Calculated properties

Calculations on Zn2SnSiN4 (Pmn21) with r²SCAN yield a number of electrons in occupied 3d states per Zn atom of 10, a zinc 3d band centre (filled states only, valence band top at zero) of -5.37 eV, a number of electrons in occupied 5s states per Sn atom of 1.0, a tin 5s band centre (filled states only, valence band top at zero) of -8.52 eV, a number of electrons in occupied 5p states per Sn atom of 1.2 and a tin 5p band centre (filled states only, valence band top at zero) of -4.22 eV.

Calculations on Mo1 O4 Sr1 (Cmcm) with r²SCAN yield an electron effective mass of 1.70 m_e.

Calculations on CoZn3 (I4/mmm) with r²SCAN yield a site magnetic moment (max.) of 1.29 μ_B, a magnetization of 0.24 T, an absolute value of the spin polarization at EF of 52 % and a ferromagnetic stabilization energy relative to the lowest competing magnetic order of 10.7 meV per magnetic atom.

Calculations on Cl substituting for O in Ba1 O9 Ti4 (Pmmn) (site 4e at 0.25 0.6 0.94, in the growth that favours it most) with r2SCAN with HSE06 band edges (remark: further charges may be stable) yield a formation energy (charge 0, Fermi level at VBM) of 2.36 eV.

Calculations on eta-carbide-type Ti4Ni2O with r²SCAN yield a V/N of 12.8 Å^3/atom. Experimentally, Ti4Ni2O (Fd-3m) has a volume of 12.98 Å³/atom (diffraction).

Calculations on free holes in Ca1 Mg1 P1 Sb1 Sr1 (Cmc2_1) with r2SCAN with spin–orbit coupling (remark: The undoped crystal's own electrons and holes change the coefficient by 10 μV/K or more up to 10¹⁸ per cm³ at 900 K, and the second set's often at heavier doping and lower temperature too. Those values hang on the gap, and on giving electrons and holes the same relaxation time. r2SCAN usually makes a gap too narrow. HSE06 gives these bands a gap of 1.39 eV) yield a thermopower S with 1e+18 carriers/cm³ at room temperature of 490 μV/K, a thermopower S with 1e+19 carriers/cm³ at room temperature of 296 μV/K, a thermopower S with 1e+20 carriers/cm³ at room temperature of 130 μV/K and a thermopower S with 1e+21 carriers/cm³ at room temperature of 35 μV/K.

Calculations on the 119Sn nuclear gamma resonance (NGR) spectrum of Cs3 Na2 P3 Sn1 (Cmce) with r2SCAN+rVV10 yield a chemical isomer shift of tin relative to SnO2 or CaSnO3 of 1.60 mm/s, a Sn Mössbauer ΔEQ of 0.70 mm/s, a principal component of the electric field gradient at the tin site of -7.38 ×10²¹ V/m² and an electric field gradient asymmetry η at the tin nucleus of 0.94.

Calculations on Cl substituting for Se in P6 Rb4 Se18 Th2 (P-1) (site 2i at 0.27 0.03 0.98) with HSE yield a (+/−) level relative to the valence band maximum of 1.23 eV and a (+/−) level's depth below the conduction band minimum of 1.11 eV.

With r²SCAN, we obtain for Si4 Ta1 Ti2 W4 Zr1 (Amm2) (on the lattice of Hf2ZrTaW4Si4) a Debye temperature from elastic constants of 416.6 K.

With r2SCAN+rVV10, we obtain for S1 Se1 W1 (P-3m1) an average linear thermal expansivity at room temperature of 7.2 ppm/K, a mean CLTE, 300 K to 1000 K of 7.7 ppm/K, a mean linear CTE at room temperature (full QHA) of 7.6 ppm/K, a thermodynamic Gruneisen parameter (300 K) of 0.45, a thermal pressure slope αV·KT at room temperature of 0.85 MPa/K and a relative volume increase due to zero-point motion of 0.31 % of volume.

With r²SCAN, we obtain for a (100)-oriented surface of P5 Y1 (P2_1/m) (remark: may be polar) a surface energy per unit area of 1.25 J m⁻².

Calculations on Fe4 Sn1 Ta1 (F-43m) with r²SCAN yield a magnetization of 1.25 T and a spin polarization at the Fermi level of 1 %.